Crystal  Symmetry  Method  Result  observed
NaPd3Sb2  P6mm  anisotropic Eliashberg theory in PBEsol  T_c obtained by solving the anisotropic Eliashberg equations 1.4 K  -
CdZnO2  P-4m2  PBEsol  elastic constant C44 32.57 GPa; Poisson's ratio (Hill) 0.409; aggregate compressional wave velocity V_P 4.973 km s⁻¹; aggregate shear-wave velocity V_S 1.955 km s⁻¹; Debye temperature from elastic constants 274.3 K  -
tetragonal SrTiO3  I4/mcm  evGW0  calculated electronic band gap 4.03 eV  band gap 3.26 eV (perovskite, single crystal, 3 K, optical absorption)
Ga-doped Ge (10^15.2 cm⁻³) grown at 425 °C  -  VASP (PBEsol with hybrid band edges)  base-10 logarithm of the hole concentration per cm³ 15.20; acceptor binding energy 0.00817 eV; log₁₀(solubility/cm⁻³) 20.16; supersaturation (μ − μ_sat) -1.15 eV  -